Calculations on BaPt$_2$Cu$_3$ (#191) with r2SCAN (remark: metallic, and in good metals electrons carry most of the heat) yield a Wiedemann–Franz estimate of κ$_e$ at T = 300 K of 48 W/m-K, a B/G of 2.63, a longitudinal sound velocity v$_L$ of 3.88 km/s, a transverse sound velocity of 1.95 km/s, a Debye-averaged speed of sound of 2.19 km/s, a Θ$_D$ of 249 K and a κ$_{min}$ of 0.63 W/m-K.
Calculations on 8H-SiC (P63mc) with HSE06 yield a theoretical band gap of 2.68 eV. As measured, it has a band gap of 2.8 eV (8-layer polytype, optical).
Calculations on Ag(001) deposited on WO$_3$($\bar{1}$01) with r2SCAN+rVV10 yield an interface spacing of 1.78 Å.
Calculations on YCo$_2$BC (#63) with HSE06 yield a theoretical band gap of 0.00 eV.
Calculations on Mn2FeSbO6 (P21/c) (at 600 K) with r2SCAN+U yield a lattice thermal conductivity κ$_L$ of 2.0 W/m-K, a lattice contribution to thermal conductivity in the isotopically pure limit of 2.0 W/m-K, a lattice thermal conductivity at a grain size of 100 nm of 1.8 W/m-K, a thermal diffusivity due to phonons of 0.56 mm²/s, an isochoric volumetric heat capacity of 3.57 MJ/(m³ K) and a heat-capacity-weighted phonon–phonon linewidth in per cent of frequency of 7.7.
With r2SCAN, we obtain for cuprous oxide (#141) a powder SHG coefficient of 0.00 pm/V and a largest second-harmonic generation d coefficient for all-parallel polarisations of 0.00 pm/V.
With r2SCAN+rVV10, we obtain for Ta$_2$Te$_3$ (#12) an energy barrier for interlayer sliding of 2.13 meV Å⁻² and a sliding barrier ΔE$_{slide}$ (larger value if there are two inequivalent gaps) of 2.13 meV Å⁻².
With r2SCAN+rVV10, we obtain for CuInTiTe3 (P21/m) an Im ε$_{inter}$ at ħω = 3 eV of 14 and an Im ε$_{inter}$ at ħω = 5 eV of 8.7.
With r2SCAN, we obtain for BaSc$_4$Si$_5$O$_{17}$ (#11) a ΔH$_f$ of -3.41 eV atom⁻¹.
Calculations on indium-site magnesium in calcium indium sulfide (#66) with r2SCAN with HSE06 band edges (remark: further charges may be stable) yield a no-phonon line energy for electron trapping by the defect in charge state 0 of 2.49 eV, a relaxation energy for electron capture in charge state 0 of 0.81 eV, an average phonon energy ⟨ħω⟩ for electron trapping at a defect of charge 0 of 25 meV, a lower-bound estimate of the Huang–Rhys parameter S for electron trapping in charge state 0 of 32.4, a classical electron capture barrier for charge state 0 of 0.87 eV and a vertical emission energy for radiative electron capture by the 0 state of 1.68 eV.
Calculations on InGaSb (P63/mmc) with SevenNet-l3i5 (machine-learned potential) (remark: doubtful: the cell and its end members may not have kept one structure) yield an energy relative to the composition-weighted average of In$_2$Sb and Ga$_2$Sb in their P63/mmc forms of 19.06 meV per atom.
Calculations on CeZnSn (#194) with r2SCAN yield a largest sphere-integrated spin magnetic moment of 1.09 μB and an energy change from the most favourable altermagnetic order to the most favourable competing order of -1.8 meV per magnetic atom.
With GLLB-SC, we obtain for hexagonal delafossite ScCuO$_2$ (+1.5% [0001] uniaxial strain) a CBM effective mass of 0.72 m_e.
With r2SCAN+U, we obtain for a randomly substituted solid solution of Y$_{0.25}$Pr$_{0.75}$VO$_3$ (#62) a V/N of 11.9 Å3/atom.
Calculations on AgMnInS3 (P1) (+2% biaxial strain in the (001) plane) with PBEsol yield a maximum first-shell bond length around sulfur of 2.540 Å and an ε$_⊥$ (normal to the (001) plane) of -2.137 %.
With PBEsol+DMFT at 600 K with a fixed double counting, we obtain for molybdenum a smaller of the magnetic-ion shares of the valence and conduction band edge states in DMFT, taken as 0 when no gap exists or a wide band sets it of 0.00 %.